Sc5Cu4Al [P4/mmm] (+1.5% uniaxial strain along [100]) was studied in GGA-PBEsol, where its calculated band gap equals 0.00 eV.
a PdCeSb(11-20) slab [P6_3/mmc] (4.6 Å film) was studied in r2SCAN+SOC, where its net magnetization equals 0.33 μB per atom.
a Tl2S2Te(110) slab [Cmc2_1] (17.8 Å film) was studied in PET-MAD-S 1.6 (machine-learned potential), where its surface energy per unit area equals 0.22 J/m2.
C on O's site in amorphous Al2O3 was studied in HSE (remark: this method failed its lab check; a learned potential made the glass), where its σ of ε(+2/-1) − E_VBM over sites equals 0.27 eV.
Ga2SeS2 [Imm2] was studied in HSE06 + spin-orbit coupling, where its intrinsic Seebeck coefficient at 900 K equals -463 uV/K.
3R beta-CuCNS [R3m] (-1% uniaxial strain along [11-20]) was studied in optPBE-vdW, where its energy relative to the unstrained structure equals 0.214 meV per atom and its tension-positive uniaxial stress equals -0.319 GPa.
Within r²SCAN, Bi3In3Y10 [P-62m] is found to have a worst-axis ρ0λ of 84.7 ×10⁻¹⁶ Ω m² and a spin polarization of the current of 28 %.
the SrTiO3/BiAl0.25Sc0.75O3 heterojunction, pseudomorphic on SrTiO3(001) was studied in a dielectric-dependent hybrid + spin-orbit coupling, where its band offset VBM(SrTiO3) − VBM(BiAl0.25Sc0.75O3) equals -0.722 eV, its calculated band gap of SrTiO3 equals 3.447 eV and its calculated band gap of BiAl0.25Sc0.75O3 equals 3.411 eV.
Within PBEsol+SOC, AlSb [F-43m] is found to have an average volume per atom of 29.4 Å³/atom. Experimentally, AlSb (F-43m) has a volume of 28.86 Å³/atom (diffraction).
ordered Cd0.75Zn0.25S [P-43m] was studied in at 0 K, r2SCAN, where its largest component of the clamped Pockels tensor equals 3.42 pm/V, its clamped n³r/ε in the optimal direction (ε parallel to the applied field) equals 4.88 pm/V and its highest clamped EO figure of merit n³r equals 44.2 pm/V.
Within r2SCAN+rVV10, MoNbTe4 [Pm] is found to have a partial DOS of Nb 4d states at EF per eV and Nb atom of 0.34, a partial DOS of Mo 4d states at EF per eV and Mo atom of 0.31, a partial DOS of Te 5s states at EF per eV and Te atom of 0.003 and a partial DOS of Te 5p states at EF per eV and Te atom of 0.065.
Sn2K2S5 [C2/c] was studied in DFT-LDA, where its enthalpy of formation equals -0.81 eV atom⁻¹.